Computed values

| compound | space group | theory | remark | result | lab value |
|---|---|---|---|---|---|
| γ-Fe₂SiO₄ | - | r2SCAN+U, quasi-harmonic to first order, at constant pressure, with the electrons' part, if any | - | heat capacity at constant pressure at 300 K by r2SCAN+U 127.4 J/(mol K) | heat capacity 31.2 cal/(mol K) (γ, 298 K) |
| Y3Cu11 | Immm | r²SCAN | - | energy above hull 28 meV/atom; cohesive energy 4.12 eV/atom; states at Fermi level 0.49 per eV per atom; unenhanced Sommerfeld coefficient 16.2 mJ/(mol K²); density 7.41 g/cm³ | - |
| Y₂Zn₃Sn intermetallic | Pmm2 | r²SCAN | - | energy above hull 43 meV/atom; cohesive energy 3.18 eV/atom; states at Fermi level 0.62 per eV per atom; unenhanced Sommerfeld coefficient 8.82 mJ/(mol K²); density 6.39 g/cm³; formation energy with spin-orbit coupling -0.532 eV/atom | - |
| ScMnZn17 | R3m | r²SCAN | - | energy above hull 42 meV/atom; cohesive energy 1.79 eV/atom; states at Fermi level 0.26 per eV per atom; unenhanced Sommerfeld coefficient 11.8 mJ/(mol K²); density 7.11 g/cm³ | - |
| AlAs | P42/mnm | PBEsol | - | lowest optical phonon at the zone centre (negative if imaginary) 25.60 cm⁻¹; mean linear thermal expansion coefficient at 300 K 3.024 10⁻⁶/K; heat capacity at constant pressure at 300 K 44.38 J/(mol K); entropy at 298.15 K 56.90 J/(mol K) | AlAs (F-43m): heat capacity 45.8 J/(mol K) (300 K); AlAs (cubic, F-43m): standard entropy 60.2 J/(mol K) (298 K); AlAs (sphalerite, F-43m): linear thermal expansion coefficient 5.2 10⁻⁶/K (300 to 1100 K, mean, from lattice parameter data) |
| amorphous Si50La30Hf20 oxide | - | r2SCAN+rVV10 | a learned potential made the glass | vibrational entropy at 300 K 2.26 k_B per atom; zero-point energy 81.9 meV/atom | - |
| Mg₃Ta₂Al₁₈ intermetallic | Fd3̄m | r²SCAN | - | specific heat at 300 K 0.580 J/(g K); electrons part of heat capacity 5 J/(mol K) | - |
| Mg₂Ga₅ intermetallic | C2/m | r²SCAN | - | energy above hull 103 meV/atom; cohesive energy 2.55 eV/atom; states at Fermi level 0.32 per eV per atom; unenhanced Sommerfeld coefficient 5.32 mJ/(mol K²); density 5.22 g/cm³ | - |